cinnabar-type HgSe, (112̄0)-plane biaxial strain: -1.5%
functional: r²SCAN+D3(BJ)-ATM
volume: 26.2 Å³ per atom
measured: unstrained HgSe (F-43m): volume 28.15 Å³/atom (diffraction)

Ta₂AsP in Pmm2, No. 25, 2/2 superlattice
functional: r2SCAN
volume: 16.6 Å³ per atom

B₁₁C₁₂N₉ in Fmm2, No. 42
functional: r2SCAN
volume: 9.5 Å³ per atom

Na₂GeO₂(OH)₂·5H₂O in P2₁, No. 4
functional: r²SCAN+rVV10
volume: 8.6 Å³ per atom